First-principles data

C8H12N6O4 in P21/c was studied in r2SCAN+rVV10, where its computed smallest direct gap equals 5.34 eV.
Within HSE, Ag2HfCl6 in P-31m is found to have a computed smallest direct gap of 4.13 eV, a computed fundamental gap including spin–orbit effects of 3.99 eV and a computed minimum direct band gap with spin-orbit coupling of 4.09 eV.
KAg(NO3)2 in P21/c was studied in r²SCAN, where its computed smallest direct gap equals 2.83 eV.
Experiment gives Cu2WS4 (I-42m) an optical gap of 2.1 eV (roughly, at an unstated temperature, by diffuse reflectance, on a powder). I-Cu2WS4 in I-42m was studied in HSE, where its computed smallest direct gap equals 2.69 eV, its computed fundamental gap including spin–orbit effects equals 2.32 eV and its computed minimum direct band gap with spin-orbit coupling equals 2.66 eV.
KWCl6 in C2/c was studied in r2SCAN+U+rVV10, where its computed smallest direct gap equals 1.42 eV and its computed fundamental gap including spin–orbit effects equals 1.38 eV.
Within r²SCAN, Th(AsO4)Br in C2/m is found to have a computed smallest direct gap of 3.49 eV and a computed fundamental gap including spin–orbit effects of 3.48 eV.
InSn3I8 in R-3m was studied in HSE, where its computed smallest direct gap equals 0.70 eV.
AgAlP2Se3S3 in P-3 was studied in HSE, where its computed smallest direct gap equals 2.56 eV, its volumetric mass density equals 3.54 g cm⁻³ and its decomposition energy ΔEd (compound minus competing phases) equals 15 meV per atom.
KPuBr4 in C2/m was studied in HSE, where its computed smallest direct gap equals 3.33 eV.
YCrNbO7 in P-1 was studied in r2SCAN+rVV10, where its computed smallest direct gap equals 1.70 eV.
Within HSE, C10H16Cl4Se in C2/c is found to have a computed smallest direct gap of 4.73 eV and a computed fundamental gap including spin–orbit effects of 4.70 eV.
Within HSE, Ra2PBr in R-3m is found to have a computed smallest direct gap of 1.93 eV, a computed fundamental gap including spin–orbit effects of 1.79 eV and a computed minimum direct band gap with spin-orbit coupling of 1.79 eV.